{"formula": "Ba2Ni3", "sg": "P-3m1", "xc": "r²SCAN", "net spin moment [μB/atom]": 0.09}
{"formula": "Li2PbSn2", "sg": "Cmmm", "xc": "r²SCAN", "net spin moment [μB/atom]": 0.00}
{"formula": "ScTiC2", "sg": "R-3m", "xc": "r²SCAN", "net spin moment [μB/atom]": 0.00}
{"formula": "Cu2WS4", "sg": "P-42c", "xc": "r²SCAN", "net spin moment [μB/atom]": 0.00}
{"formula": "Al2CaCl8", "sg": "C2/c", "xc": "r²SCAN+rVV10", "net spin moment [μB/atom]": 0.00}
{"formula": "ClF5", "sg": "Cmc21", "xc": "r²SCAN", "net spin moment [μB/atom]": 0.00}
{"formula": "O4PdS", "sg": "C2/c", "xc": "HSE", "net spin moment [μB/atom]": 0.00}
{"formula": "CsLi3Te2", "sg": "P4/nmm", "xc": "r²SCAN", "net spin moment [μB/atom]": 0.00}
{"formula": "H7Sr2Y", "sg": "Immm", "xc": "r²SCAN+rVV10", "net spin moment [μB/atom]": 0.00}
{"formula": "HfLu2MgO6", "sg": "P21/c", "xc": "r²SCANh", "net spin moment [μB/atom]": 0.00}
{"formula": "Sm2Rh2CdH2", "sg": "P4/mbm", "xc": "r²SCAN", "remark": "4f moments left out", "net spin moment [μB/atom]": 0.00}
{"formula": "Au3CuSe3Tl2", "sg": "P2/c", "xc": "r²SCAN+rVV10", "net spin moment [μB/atom]": 0.00}
{"formula": "CoMnFe2O6", "sg": "R3", "xc": "r²SCAN+U", "net spin moment [μB/atom]": 0.00}
{"formula": "LiPt2", "sg": "Fd-3m", "xc": "GGA-PBEsol", "net spin moment [μB/atom]": 0.00}
{"formula": "IrRaSb", "sg": "P213", "xc": "GGA-PBEsol", "net spin moment [μB/atom]": 0.00}
{"formula": "B2LaRh3", "sg": "P6/mmm", "xc": "GGA-PBE", "net spin moment [μB/atom]": 0.00}
{"formula": "Ba2GeSbZn", "sg": "Pbcm", "xc": "r²SCAN+rVV10", "net spin moment [μB/atom]": 0.00}
{"formula": "Cs3Cu8Se6", "sg": "C2/m", "xc": "r²SCAN", "net spin moment [μB/atom]": 0.00}
{"formula": "ZnHfN2", "sg": "P3m1", "xc": "r²SCAN+rVV10", "net spin moment [μB/atom]": 0.00}
{"formula": "InO4Sb", "sg": "Cmmm", "xc": "r²SCAN", "net spin moment [μB/atom]": 0.00}
{"formula": "CuLaPbS3", "sg": "Pnma", "xc": "r²SCAN+rVV10", "net spin moment [μB/atom]": 0.00}
{"formula": "CoB2", "sg": "P6/mmm", "xc": "r²SCAN", "net spin moment [μB/atom]": 0.00}
{"formula": "Cl4Cu2Pd", "sg": "C2", "xc": "HSEsol", "net spin moment [μB/atom]": 0.00}
{"formula": "Ba2Bi3Na", "sg": "I4mm", "xc": "r²SCAN+rVV10", "net spin moment [μB/atom]": 0.00}
{"formula": "Y2Zn3N4", "sg": "P3m1", "xc": "r²SCAN", "net spin moment [μB/atom]": 0.00}
{"formula": "ILaOs", "sg": "P-3m1", "xc": "vdW-DF-cx", "net spin moment [μB/atom]": 0.00}
{"formula": "defect chalcopyrite Ga2HgS4", "xc": "GGA-PBE", "net spin moment [μB/atom]": 0.00}
{"formula": "B3H13Mg2", "sg": "C2", "xc": "r²SCAN", "net spin moment [μB/atom]": 0.00}
{"formula": "Pt2S3Tl", "sg": "P-3m1", "xc": "r²SCAN+rVV10", "net spin moment [μB/atom]": 0.00}
{"formula": "rutile F2Fe", "sg": "P42/mnm", "measured": "F2Fe (amorphous): saturation moment per atom = 1.3 μB (film, approximate; saturated at high field, below 21 K, magnetization)", "xc": "r²SCAN", "net spin moment [μB/atom]": 0.00}
{"formula": "CrGeTe3", "sg": "R-3", "measured": "saturation moment per atom = 0.6 μB (layered van der Waals honeycomb, single crystal, 2 K, isothermal magnetization)", "xc": "DFT-LDA", "net spin moment [μB/atom]": 0.60}
{"formula": "AcNaPd4", "sg": "F-43m", "xc": "r²SCAN", "net spin moment [μB/atom]": 0.00}